monoclinic Cs₃RuCl₆ (space group C2/m, monoclinic)
functional: HSE
calculated band gap: 2.15 eV

cubic CaZrO₃ (space group Pm3̄m, cubic)
functional: LMBJ
calculated band gap: 4.42 eV

trigonal ordered Al₀.₅Ga₀.₅N (space group P3̄m1, trigonal)
functional: HSE
calculated band gap: 3.09 eV

monoclinic Rb₂PbSnBr₆ (space group P2₁/c, monoclinic)
functional: HSE
calculated band gap: 2.18 eV

rhombohedral ordered Ge₀.₅Sn₀.₅S₀.₇₅Se₀.₂₅ (space group R3m, rhombohedral)
functional: MS-PBEl
calculated band gap: 0.33 eV

tetragonal Ta₄Mo (100) surface (space group I4/m, tetragonal), slab thickness = 14.6 Å
functional: r²SCAN
calculated band gap: 0.00 eV

rhombohedral Fe₂ZnC (space group R3m, rhombohedral)
functional: HSE
calculated band gap: 0.00 eV

Sr₀.₁₆₇Ba₁.₈₃₃Ti₆O₁₃ (space group C2/m, monoclinic), substitutionally disordered alloy
functional: HSE
calculated band gap: 1.38 eV

orthorhombic ordered Sc₀.₈₇₅Ga₀.₁₂₅N (space group Cmmm, orthorhombic)
functional: HSE
calculated band gap: 1.33 eV

Li3Sr2NbN4 (space group Pnnm)
functional: HSE
calculated band gap: 3.14 eV

orthorhombic MgSiN₂
functional: HSE
calculated band gap: 5.56 eV
measured: band gap = 5.6 eV (X-ray emission and absorption)

trigonal BaAu₂AgZn₂ (space group P3̄m1, trigonal)
functional: GGA-PBEsol
calculated band gap: 0.00 eV

monoclinic ordered Ba₀.₂₅Ca₀.₇₅GeO₃ (space group Pm, monoclinic)
functional: HSE
calculated band gap: 3.02 eV

orthorhombic TaNiSi₃ (space group Cmmm, orthorhombic)
functional: r²SCAN+rVV10
calculated band gap: 0.00 eV

rhombohedral Hf₂AuC (space group R3̄m, rhombohedral)
functional: r²SCAN
calculated band gap: 0.00 eV

monoclinic GeSe₂O₆ (space group P2₁/c, monoclinic), -1% equibiaxial strain in (100)
functional: HSE
calculated band gap: 5.86 eV
measured: unstrained GeSe2O6 (P21/c): band gap = 5.27 eV (powder, optical diffuse reflectance)